M'-type yttrium tantalate was studied in revTPSS, where its volume equals 12 Å³/atom. Experiment gives it a volume of 12.21 Å³/atom (diffraction). Within PET-OMat-S (machine-learned potential), HfWO4 (P4/nmm) is found to have a volume of 11 Å³/atom. RuAuO3 (Pmmm) was studied in r2SCAN+rVV10, where its volume equals 12 Å³/atom. Li3Ce2PuS6 (C2/m) was studied in r²SCAN, where its volume equals 22 Å³/atom. Within GGA-PBEsol, ordered ZnS0.4Se0.2Te0.4 (R3m) is found to have a volume of 23 Å³/atom. Within r²SCAN, Hf2ZrO3 (P-62m) is found to have a volume of 13 Å³/atom. Within r²SCAN, Ta6W4CuRh (I4/mmm) is found to have a volume of 16 Å³/atom. α-carbon monoxide (-3.6% axial strain in the [001] direction) was studied in r2SCAN+D3(BJ) (remark: doubtful: two programs disagree under rev-vdW-DF2), where its volume equals 20 Å³/atom. Within r²SCAN, La3FeAlS7 (P63) is found to have a volume of 23 Å³/atom. Within r2SCAN+rVV10, Bi2Ge2S5 (P-3m1) is found to have a volume of 23 Å³/atom. Within MEAM (force field), Pt2Mo-type VNi2 ((001)-plane biaxial strain: -0.8%) (remark: doubtful: it relaxed to a cell whose proportions differ from the given one's by over 8%) is found to have a volume of 12 Å³/atom. Experimentally, unstrained VNi2 (Immm) has a volume of 11.57 Å³/atom (diffraction). ε-Au3In was studied in r²SCAN, where its volume equals 18 Å³/atom. Experimentally, it has a volume of 17.98 Å³/atom (diffraction).